How well do first-principles methods describe Mg2Pb (Fm-3m)?

C44. Experiment gives 30.9 GPa. Calculations give 28.67 GPa with LDA, 35.6 GPa with PBE0, 0.61 GPa with CHGNet 0.3.0 (machine-learned potential), 29.39 GPa with PET-OMAD-S (machine-learned potential), 35.8 GPa with OFR2, 38.4 GPa with r2SCAN+D3, 16.25 GPa with MACE-MPA-0 (machine-learned potential), 28.2 GPa with MS2, 33.1 GPa with r2SCAN, 27.6 GPa with vdW-DF3-opt2, 25.04 GPa with PBEsol, 21.74 GPa with PBE, 26.22 GPa with WC and 34.7 GPa with HSE06.

Formation energy. In the lab it is -52.72 kJ/mol, or -0.1821 eV/atom (formation enthalpy, antifluorite, 300 K), -12.6 kcal/mol, or -0.182 eV/atom (formation enthalpy), -53 kJ/mol, or -0.183 eV/atom (formation enthalpy) and -12.5 kcal/mol, or -0.181 eV/atom (formation enthalpy, 298 K). Calculations give -0.045 eV/atom with PET-OMat-S (machine-learned potential), -0.185 eV/atom with BLYP, -0.149 eV/atom with HSE06, -0.106 eV/atom with PBEsol, -0.063 eV/atom with PBE, -0.076 eV/atom with MS2, -0.166 eV/atom with HSE06, corrected for spin-orbit coupling, -0.173 eV/atom with r2SCAN, -0.033 eV/atom with revTPSS, -0.048 eV/atom with RPBE, -0.129 eV/atom with LDA, -0.175 eV/atom with PET-OMATPES (a learned potential that was trained on r2SCAN), at its own relaxed structure and not DFT's, -0.166 eV/atom with PBE0 and -0.241 eV/atom with SCAN.

Debye temperature. Measurements give 275 K (from elastic constants, from measured elastic constants). Calculations give 241 K with MS2, 225 K with revPBE, 243.9 K with LDA, 261.9 K with r2SCAN, 275 K with r2SCAN+D4, 229 K with PBEsol, 267 K with OFR2, 211.6 K with PBE, 249 K with revPBE+D3, 238 K with revTPSS, 268 K with HSE06, 271 K with PBE0, 275 K with r2SCAN+rVV10 and 273.6 K with r2SCAN+D3(BJ).

Electron mass. Experiment gives 0.04 m_e. Calculations give 0.25 m_e with r2SCAN.

Lattice constant a. In the lab it is 6.85 Å (antifluorite), 6.81 Å (cF12) and 6.84 Å (fluorite type). Calculations give 6.748 Å with LDA, 6.882 Å with optB88-vdW, 6.858 Å with vdW-DF-cx, 6.806 Å with r2SCAN+rVV10, 6.693 Å with HSE06+D3, 6.992 Å with BEEF-vdW, 6.835 Å with HSE06, 6.828 Å with PBEsol, 6.915 Å with PBE, 6.823 Å with r2SCAN, 6.864 Å with optB86b-vdW, 6.757 Å with revPBE+D3, 6.828 Å with PBE0 and 6.867 Å with vdW-DF3-opt2.

Entropy at 300 K. In the lab it is 28.5 cal/(mol K) (standard entropy, 298 K) and 119.3 J/(mol K) (standard entropy, 298 K). Calculations give 114.8 J/(K mol Mg2Pb) with PET-OMAD-S (machine-learned potential) and 114.2 J/(K mol Mg2Pb) with PBEsol.

C12. Experiment gives 22.1 GPa. Calculations give 25.11 GPa with MACE-MPA-0 (machine-learned potential), 25.67 GPa with PBEsol, 23.9 GPa with PBE0, 27.31 GPa with LDA, 26 GPa with PBE+D3, 23.9 GPa with r2SCANh, 18.3 GPa with BLYP, 22.7 GPa with PBE, 22.9 GPa with rev-vdW-DF2, 23.4 GPa with optB86b-vdW, 23.51 GPa with r2SCAN, 25.82 GPa with PET-OMAD-S (machine-learned potential), 23.5 GPa with HSE06 and 20.2 GPa with LAK.

Shear modulus. Measurements give 28.4 GPa (Voigt average from measured stiffnesses) and 28.3 GPa. Calculations give 24.1 GPa with rev-vdW-DF2, 23.91 GPa with WC, 25.1 GPa with optB86b-vdW, 24.7 GPa with revTPSS, 25.73 GPa with vdW-DF-cx, 26.05 GPa with LDA, 22.76 GPa with PBEsol, 27.6 GPa with revPBE+D3, 36.5 GPa with r2SCAN0, 19.07 GPa with PBE, 32.2 GPa with PBE0, 16 GPa with vdW-DF2, 32.9 GPa with r2SCAN and 31.5 GPa with HSE06.

Density. Experiment gives 5.1 g/cm³ (antifluorite). Calculations give 5.338 g/cm³ with PBEsol, 5.138 g/cm³ with PBE, 5.34 g/cm³ with r2SCAN and 5.39 g/cm³ with r2SCAN+rVV10.

Bulk modulus. Measurements give 38.6 GPa. Calculations give 30.3 GPa with CHGNet 0.3.0 (machine-learned potential), 33.4 GPa with PBE, 43 GPa with r2SCAN+rVV10, 39.6 GPa with revTPSS, 32.38 GPa with SevenNet-0 (machine-learned potential), 42.4 GPa with LDA, 42.3 GPa with PBE0, 38.9 GPa with PBEsol, 42 GPa with r2SCAN, 35.3 GPa with PET-OMat, Reuss's bound at 300 K, on a structure that the potential relaxed and DFT didn't, 44.66 GPa with r2SCAN+D3(BJ), 35.1 GPa with LAK, 38.6 GPa with B3LYP and 32.2 GPa with RPBE.